Computed values

- monoclinic MgPd2 (space group #12): DFT-r2SCAN V/N 15.4 A^3/atom
- rhombohedral PtIrBr7 (space group #148): r2SCAN+rVV10 V/N 27.0 A^3/atom
- trigonal Sn4S5Te3 (space group #156): rVV10 V/N 27.1 A^3/atom
- MoGe2 (space group C2/m): DFT (LDA) V/N 15.5 A^3/atom; vs measured: MoGe2 (Pnma): volume = 15.65 Å³/atom (diffraction)
- triclinic C22H32CuF2N4O6 (space group #2): r2SCAN+rVV10 V/N 8.3 A^3/atom
- cubic Sc3Sn (space group #221): DFT-r2SCAN V/N 23.0 A^3/atom
- hexagonal GdGa2 (space group #191): DFT-PBEsol V/N 20.6 A^3/atom; vs measured: volume = 21.30 Å³/atom (diffraction)
- monoclinic Ca3P4O13 (space group #15): DFT-r2SCAN V/N 12.4 A^3/atom
- trigonal SrSbPO6 (space group #149): DFT-PBEsol V/N 12.7 A^3/atom
- Y3PtNi2 (space group P4/mmm): DFT-HSE06 V/N 19.9 A^3/atom
- trigonal TiRe5O18 (space group #164): DFT-r2SCAN V/N 13.2 A^3/atom
- cubic Li9Zn7N8 (space group #216): DFT-r2SCAN V/N 9.5 A^3/atom
- C15 GdPt2: vdW-DF3-opt2 V/N 18.8 A^3/atom; vs measured: volume = 18.54 Å³/atom (diffraction)
- tetragonal Mg2AgAu4 (space group #139): optB86b-vdW V/N 18.8 A^3/atom
- VMo2Co9 (space group P-3m1): SevenNet-l3i5 (machine-learned potential) V/N 11.4 A^3/atom
- tetragonal TiSn3Sb5 (space group #83): r2SCAN+rVV10 V/N 26.7 A^3/atom
- Sr2MgNiSn6 (space group P-3m1): DFT-r2SCAN V/N 26.8 A^3/atom
- CdSn4Te5 (space group I4/mmm): rMS-RPBEl V/N 31.2 A^3/atom
- trigonal SnSi5Ge6 (space group #156): DFT-PBEsol V/N 22.3 A^3/atom
- monoclinic SrGeV2O8 (space group #15): DFT-r2SCAN V/N 13.7 A^3/atom
- cubic Y3Sb5O12 (space group #217): DFT-r2SCAN V/N 15.7 A^3/atom
- orthorhombic HfZrGe2 (space group #26), superlattice period 2 + 2: DFT-r2SCAN V/N 18.5 A^3/atom
- orthorhombic MgMn5Pd6 (space group #65): DFT-r2SCAN V/N 14.9 A^3/atom
- hexagonal WMoSe4 (space group #187): rev-vdW-DF2 V/N 20.6 A^3/atom
- cubic Fe3Te4 (space group #227): DFT-r2SCAN V/N 25.2 A^3/atom
- orthorhombic MnAl3 (space group #62): DFT-r2SCAN V/N 14.5 A^3/atom
- orthorhombic FeCo4Pd2Pt3 (space group #25): EAM (force field) V/N 12.9 A^3/atom
- cubic Zn2PbO4 (space group #227): DFT-r2SCAN V/N 12.2 A^3/atom
- orthorhombic YAuAgGa (space group #44): DFT-PBEsol V/N 19.0 A^3/atom
- monoclinic Ti2Si2O7 (space group #12), +0.75% [010] uniaxial strain: DFT-PBEsol V/N 11.0 A^3/atom
- orthorhombic Cs2NaCaCl5 (space group #36): r2SCAN+rVV10 V/N 31.4 A^3/atom
- rhombohedral lithium carbodiimide (Li2CN2) (space group #148): DFT-r2SCAN V/N 13.8 A^3/atom; vs measured: Li2CN2 (I4/mmm): volume = 11.78 Å³/atom (diffraction)